r²SCAN and HSE06 predicts that tetragonal Ag$_2$MnSiS$_4$ (space group I-42m) has a static relative permittivity of 7.9.
r²SCAN+U, with HSE06's ε∞ predicts that monoclinic Cu$_2$MnTi$_2$O$_8$ (space group C2) has a static relative permittivity of 22.0.
PBEsol gives monoclinic La$_2$HfZrO$_7$ (space group Cm) (at 10 GPa) a static relative permittivity of 24.7.
r2SCAN predicts that monoclinic tantalum oxyphosphate (space group Cc) has a static relative permittivity of 54.5.
HSE06 gives monoclinic barium pyrocarbonate (space group C2/c) a static relative permittivity of 5.3.
PBEsol predicts that hexagonal CsCuTe (space group P-6m2) (remark: doubtful) has a static relative permittivity of 10.7.
LDA predicts that orthorhombic ordered Mg$_{0.5}$Hg$_{0.25}$Zn$_{0.25}$Se (space group Pmm2) (remark: doubtful) has a static relative permittivity of 10.6.
r2SCAN gives orthorhombic BiAlO$_3$ (space group Pcca) a static relative permittivity of 25.4. Measurements on BiAlO3 (rhombohedral, R3c) find a static permittivity of 94.2 (ceramic, 298 K).
r2SCAN predicts that monoclinic La$_3$NOS$_2$ (space group C2/m) has a static relative permittivity of 17.8.
r2SCAN predicts that BaSr2ZnSi2O8 (space group P-3m1) (-2.25% biaxial strain in the (11-20) plane, other dimensions held) has a static relative permittivity of 15.6.
PBE gives tetragonal scheelite bismuth vanadate a static relative permittivity of 84.5. In experiments on BiVO4 (C2/c), the static permittivity is 68 (polycrystal, microwave measurement at 5 GHz).
r2SCAN gives tetragonal ordered CdSn$_{0.5}$Ge$_{0.5}$P$_2$ (space group I-4) a static relative permittivity of 13.5.
r2SCAN gives monoclinic Bi$_3$O$_4$Cl (space group C2/c) a static relative permittivity of 24.1.
r²SCAN and HSE06 predicts that triclinic CuMg$_2$(PO$_4$)$_2$ (space group P-1) has a static relative permittivity of 6.1.
r2SCAN predicts that cubic silver thioarsenate (space group P-43n) (remark: has imaginary modes) has a static relative permittivity of 13.7.
PBEsol+U predicts that orthorhombic dicalcium ruthenate (space group Pbca) has a static relative permittivity of 14.9.